Computed values

According to the Bethe-Salpeter equation for an X-ray absorption spectrum (on r²SCAN's bands), B2F7NO2 (C2/c, No. 15) has a Bethe–Salpeter O 1s photoabsorption cross section at the lowest-energy peak of 7.72 Mb. At the r2SCAN level, CaMg2Pd3 (P4/mmm, No. 123) shows an interband ε2 averaged over 800–2500 nm of 25. At the HSE06 level, AlInO3 (P63/mmc, No. 194) shows a calculated Eg (direct) of 4.39 eV and a calculated Eg^SOC of 4.06 eV. According to SevenNet-0 (machine-learned potential), GaNiZn (Pmmm, No. 47) has a formation energy from the elements of -0.3 eV per atom. At the evGW0@r²SCAN level, Cd3STe4Zn2 (Cm, No. 8) shows a calculated band gap of 1.9 eV. At the r²SCAN+rVV10 level, Fm-3m LaS(100) on P63/mmc MgMoN2(10-12) shows a shortest distance across the interface of 2.47 Å and a dipole potential step across the interface of -2.46 eV. According to r²SCAN+rVV10, C9H13N5O6 (P-1, No. 2) has an electron density-of-states effective mass of 5.2 mₑ, an effective conduction band density of states (300 K) of 2.9e+20 cm⁻³, a ΔE to next CB of 0.30 eV, an effective mass (holes) of 6.7 mₑ, a hole DOS effective mass of 7.3 mₑ and an effective density of states in the valence band at 300 K of 5e+20 cm⁻³. According to r2SCAN, Ba2Pd2Sn (C2/c) has a D(EF) with spin-orbit interaction of 0.65 per eV per atom. At the r2SCAN level, Al13Mg16 (Cm, No. 8) shows an elastic stiffness constant C44 of 37.6 GPa, an elastic stiffness constant C55 of 22.0 GPa, an elastic stiffness constant C66 of 21.4 GPa, an elastic stiffness constant C15 of -1.3 GPa, an elastic stiffness constant C25 of 0.2 GPa and an elastic stiffness constant C35 of -2.9 GPa. Experimentally, Al3Zr (I4/mmm) has a formation enthalpy of -206 kJ/mol (at 298 K, by solution calorimetry). At the revPBE+D3 level, D023 Al3Zr (I4/mmm, No. 139) shows a formation energy from the elements of -0.5 eV per atom. According to r²SCAN+rVV10, Pm-3m MgAg(110) on Fm-3m CaF2(111) has a shortest distance across the interface of 2.07 Å and a dipole potential step across the interface of 1.55 eV. At the r²SCAN+rVV10 level, MgSc2Te4 (C2/m, No. 12) shows a formation energy from the elements of -1.3 eV per atom. According to r2SCAN, La2Sc3Si4 (Pnma, No. 62) has an orbital-resolved DOS at EF for La 5d (eV⁻¹ per La atom) of 0.96, an orbital-resolved DOS at EF for La 4f (eV⁻¹ per La atom) of 0.087, an orbital-resolved DOS at EF for Sc 3d (eV⁻¹ per Sc atom) of 1.18 and an orbital-resolved DOS at EF for Si 3p (eV⁻¹ per Si atom) of 0.21. At the r2SCAN level, BaIrMgSr (R3m, No. 160) (+2.4% (0001) biaxial strain) shows an out-of-plane strain normal to (0001) of -1.859 %. At the HSE12+SOC level, BaCaSe2 (P63/mmc, No. 194) (remark: without LO-TO splitting) shows a highest-frequency Γ mode without LO–TO splitting of 245 cm-1. According to r²SCAN+U shifted to the HSE06 gap, InO6V2 (C2, No. 5) has a static index of refraction (electronic only) of 2.52, a high-frequency dielectric constant ε∞ of 6.36, a refractive index at a wavelength of 589 nm of 3.01, a double refraction at long wavelengths of 0.349, a double refraction for 589 nm light of 0.636 and a direct optical absorption onset E_onset at 1 μm⁻¹ of 1.99 eV. According to HSE06, CoO4Sr2 (P21/c, No. 14) has a calculated band gap of 3.0 eV. According to r2SCAN, F6HfLi2 (P-31m, No. 162) has a binding energy Eb of the Frohlich hole polaron of 716 meV and a Fröhlich binding energy for electrons of 713 meV. At the r²SCAN+rVV10 level, Rb2Tl2Cl5 (Ima2) shows a mean Bader basin volume V_Bader of Rb of 29.9 Å3, a mean Bader basin volume V_Bader of Tl of 28.6 Å3 and a mean Bader basin volume V_Bader of Cl of 35.3 Å3. According to r2SCAN, GaOSbSr (P63mc, No. 186) has a Vzz(O) of 6.14 ×10²¹ V/m², an asymmetry parameter of the electric field gradient at O of 0.00, a size of the O NMR quadrupolar coupling CQ of 3.80 MHz and a frequency of the uppermost O NQR line of 1.14 MHz. At the r2SCAN level, Ag4Sn7Sr3 (C2/m, No. 12) shows a D(EF) with spin-orbit interaction of 0.35 per eV per atom. According to r2SCAN, CsGeH3 (Pnma, No. 62) has a mh* (∥ c) of 0.97 mₑ, a hole effective mass along the a axis of 1.5 mₑ and a m*h,b of 1.8 mₑ. At the r2SCAN level, Lu5OSn3 (P63/mcm, No. 193) shows a D(EF) with spin-orbit interaction of 0.31 per eV per atom. When VO2 (C2/m) is measured, the volume is 11.42 Å³/atom (diffraction). According to HSE06, O2V(B) has a volume per atom of 11 Å³/atom.